DFT results

LuZn11 (Pm-3m, no. 221) by r2SCAN, harmonic → r2SCAN ratio of the top to the bottom of the first phonon gap (1 if gapless) 1, zero-point energy EZP from r2SCAN phonons 25.7 meV atom⁻¹, r²SCAN-calculated S_vib at 298 K 452 J/(mol K)
ScVGe (I4/mmm), double counting: fixed, bands: r2scan, kelvin: 600 by r2SCAN+DMFT at 600 K with a fixed double counting → magnetic-ion character at the poorer band edge in DMFT, set to 0 if gapless or if a wide band determines the gap 0.00 %, electronic heat capacity coefficient by DMFT 9.6 mJ/(mol K²)
CuSn with Ga substituted for 2 of the 10 Sn atoms by r2SCAN → relative formation volume -4.33 %, formation energy -0.0377 eV/atom, energy above competing phases 0.029 eV/atom
MnGa4 (Im-3m, no. 229) by PBEsol+DMFT → electronic specific heat coefficient 19.105 mJ/(mol K²) [experimental value: Sommerfeld coefficient = 9.15 mJ/(mol K²) (at low temperatures, by relaxation calorimetry, on several crystals glued together)]
La8Ge5Se (I-4, no. 82) by r2SCAN → E_above_hull 27 meV atom⁻¹, cohesive energy (E_coh) 4.93 eV atom⁻¹, N(EF) 0.72 per eV per atom, Sommerfeld parameter γ from the bare DOS at EF 23.7 mJ/(mol K²), ρ_calc 6.31 g cm⁻³
V2C (Pbcn) by r2SCAN+DMFT at 600 K with a fixed double counting → magnetic-ion character at the poorer band edge in DMFT, set to 0 if gapless or if a wide band determines the gap 0.00 %, electronic heat capacity coefficient by DMFT 3.84 mJ/(mol K²) [experimental value: VC0.5 (alloy, orthorhombic, Pbcn): Sommerfeld coefficient = 2.27 mJ/(mol K²)]
PrAuSb2 (P4/nmm, no. 129) by r2SCAN+rVV10 (remark: 4f levels left out) → E_above_hull 31 meV atom⁻¹, N(EF) 0.29 per eV per atom, Sommerfeld parameter γ from the bare DOS at EF 2.72 mJ/(mol K²), ρ_calc 9.49 g cm⁻³, formation energy with SOC -0.810 eV atom⁻¹
amorphous Si72Ca17Al11 oxynitride with 59% N by r2SCAN+rVV10 (remark: a learned potential made the glass) → vibrational entropy S_vib at 300 K 1.53 k_B per atom, zero-point vibrational energy 101 meV atom⁻¹
Ta2Nb5Co6 (R-3m, no. 166) by r2SCAN → E_above_hull 39 meV atom⁻¹, cohesive energy (E_coh) 5.98 eV atom⁻¹, N(EF) 0.92 per eV per atom, Sommerfeld parameter γ from the bare DOS at EF 28.2 mJ/(mol K²), ρ_calc 10.54 g cm⁻³, formation energy with SOC -0.108 eV atom⁻¹
NbVW2S8 (Pmm2, no. 25) by r2SCAN+rVV10 → E_above_hull 43 meV atom⁻¹, cohesive energy (E_coh) 5.43 eV atom⁻¹, N(EF) 0.28 per eV per atom, Sommerfeld parameter γ from the bare DOS at EF 8.0 mJ/(mol K²), ρ_calc 5.80 g cm⁻³, formation energy with SOC -0.990 eV atom⁻¹
melt-quenched amorphous La0.73Hf0.27O1.492N0.095 by r2SCAN+rVV10 (remark: a learned potential made the glass) → vibrational entropy S_vib at 300 K 3.03 k_B per atom, zero-point vibrational energy 52.9 meV atom⁻¹
Sc4AsSeS2 (P2/m, no. 10) by r2SCAN → E_above_hull 22 meV atom⁻¹, cohesive energy (E_coh) 5.35 eV atom⁻¹, N(EF) 0.46 per eV per atom, Sommerfeld parameter γ from the bare DOS at EF 8.72 mJ/(mol K²), ρ_calc 4.34 g cm⁻³
Sc5CoIn4 (P4/mmm, no. 123) by r2SCAN → E_above_hull 3 meV atom⁻¹, cohesive energy (E_coh) 3.97 eV atom⁻¹, N(EF) 0.43 per eV per atom, Sommerfeld parameter γ from the bare DOS at EF 10.2 mJ/(mol K²), ρ_calc 5.86 g cm⁻³
Tb2Pt9Ge3 (C2/c, no. 15) by r2SCAN (remark: 4f levels left out) → N(EF) 0.35 per eV per atom, Sommerfeld parameter γ from the bare DOS at EF 11.5 mJ/(mol K²), ρ_calc 16.2 g cm⁻³, formation energy with SOC -0.803 eV atom⁻¹
MoCr (Imma, no. 74) by r2SCAN → E_above_hull 161 meV atom⁻¹, cohesive energy (E_coh) 4.40 eV atom⁻¹, N(EF) 0.32 per eV per atom, Sommerfeld parameter γ from the bare DOS at EF 1.50 mJ/(mol K²), ρ_calc 8.72 g cm⁻³
Ba2SnBiP (P21/m) by r2SCAN+rVV10 → E_above_hull 34 meV atom⁻¹, cohesive energy (E_coh) 3.75 eV atom⁻¹, N(EF) 0.05 per eV per atom, Sommerfeld parameter γ from the bare DOS at EF 0.55 mJ/(mol K²), ρ_calc 5.52 g cm⁻³, formation energy with SOC -0.946 eV atom⁻¹
HfRuAl2 (F-43m) by PBEsol → lowest zone-centre optic mode frequency (negative when imaginary) 151.3 cm^-1, linear CTE α_avg (300 K) 9.955 ×10⁻⁶ K⁻¹, Grüneisen parameter at 300 K 2.038, constant-pressure heat capacity at 300 K 92.08 J/(mol K), S_298.15 115.76 J/(mol K)
Mg3Ga7 (C2/m, no. 12) by r2SCAN → E_above_hull 87 meV atom⁻¹, cohesive energy (E_coh) 2.55 eV atom⁻¹, N(EF) 0.33 per eV per atom, Sommerfeld parameter γ from the bare DOS at EF 7.8 mJ/(mol K²), ρ_calc 5.18 g cm⁻³
Hf2TiN (P6_3/mmc, no. 194) by PBEsol+DMFT → electronic specific heat coefficient 9.756 mJ/(mol K²)
AgCrSnS4 (Imma) by r2SCAN → heat capacity at constant volume (50 K) 39.2 J/(mol K), heat capacity at constant volume (100 K) 88.2 J/(mol K), heat capacity at constant volume (200 K) 140.7 J/(mol K), heat capacity at constant volume (298 K) 157.5 J/(mol K), heat capacity at constant volume (600 K) 170.1 J/(mol K), heat capacity at constant volume (1000 K) 172.9 J/(mol K)
WVSe2Te2 (P3m1, no. 156) by PBEsol+DMFT → electronic specific heat coefficient 21.138 mJ/(mol K²)
Hf2TiS6 (C2/m, no. 12) by r2SCAN+rVV10 → heat capacity at constant volume (50 K) 46.8 J/(mol K), heat capacity at constant volume (100 K) 108.9 J/(mol K), heat capacity at constant volume (200 K) 179.1 J/(mol K), heat capacity at constant volume (298 K) 201.6 J/(mol K), heat capacity at constant volume (600 K) 218.7 J/(mol K), heat capacity at constant volume (1000 K) 222.3 J/(mol K)
Y12Fe2Ni2CuPb (Immm, no. 71), double counting: fixed, bands: r2scan, kelvin: 600 by r2SCAN+DMFT at 600 K with a fixed double counting → magnetic-ion character at the poorer band edge in DMFT, set to 0 if gapless or if a wide band determines the gap 0.00 %, electronic heat capacity coefficient by DMFT 27 mJ/(mol K²)
Co5In2Ni (R3m, no. 160), (10-10)-plane biaxial strain: -1% by PBEsol+DMFT → electronic specific heat coefficient 144.40 mJ/(mol K²)
melt-quenched amorphous (HfO2)0.484(ZrO2)0.418(Y2O3)0.099 by r2SCAN+rVV10 (remark: a learned potential made the glass) → vibrational entropy S_vib at 300 K 2.39 k_B per atom, zero-point vibrational energy 66.3 meV atom⁻¹
La4AgGaO (Cmcm, no. 63) by r2SCAN → E_above_hull 50 meV atom⁻¹, cohesive energy (E_coh) 4.59 eV atom⁻¹, N(EF) 0.27 per eV per atom, Sommerfeld parameter γ from the bare DOS at EF 4.41 mJ/(mol K²), ρ_calc 6.44 g cm⁻³
Ca8Al3 (P-1, no. 2) by r2SCAN → E_above_hull 0.0 meV atom⁻¹, cohesive energy (E_coh) 2.68 eV atom⁻¹, N(EF) 0.34 per eV per atom, Sommerfeld parameter γ from the bare DOS at EF 8.8 mJ/(mol K²), ρ_calc 1.89 g cm⁻³
La2ScIn (P4/mmm, no. 123) by r2SCAN → E_above_hull 66 meV atom⁻¹, cohesive energy (E_coh) 3.89 eV atom⁻¹, N(EF) 0.93 per eV per atom, Sommerfeld parameter γ from the bare DOS at EF 8.72 mJ/(mol K²), ρ_calc 6.16 g cm⁻³
Rb7Mn12Sb12 (C2/m) by r2SCAN+rVV10 → E_above_hull 2 meV atom⁻¹, cohesive energy (E_coh) 3.04 eV atom⁻¹, N(EF) 0.06 per eV per atom, Sommerfeld parameter γ from the bare DOS at EF 4.3 mJ/(mol K²), ρ_calc 4.82 g cm⁻³, formation energy with SOC -0.429 eV atom⁻¹
Ti6PdIn (Pm-3) by PBEsol → lowest zone-centre optic mode frequency (negative when imaginary) 119.0 cm^-1, linear CTE α_avg (300 K) 10.18 ×10⁻⁶ K⁻¹, Grüneisen parameter at 300 K 1.645, constant-pressure heat capacity at 300 K 196.32 J/(mol K), S_298.15 252.80 J/(mol K)
ZrRuGa5 (P4/mmm, no. 123) by r2SCAN → E_above_hull 32 meV atom⁻¹, cohesive energy (E_coh) 4.21 eV atom⁻¹, N(EF) 0.33 per eV per atom, Sommerfeld parameter γ from the bare DOS at EF 5.46 mJ/(mol K²), ρ_calc 7.61 g cm⁻³
Ba2Sr(BO3)2 (C2/m, no. 12) by r2SCAN → heat capacity at constant volume (50 K) 51 J/(mol K), heat capacity at constant volume (100 K) 110 J/(mol K), heat capacity at constant volume (200 K) 165 J/(mol K), heat capacity at constant volume (298 K) 195 J/(mol K), heat capacity at constant volume (600 K) 241 J/(mol K), heat capacity at constant volume (1000 K) 261 J/(mol K)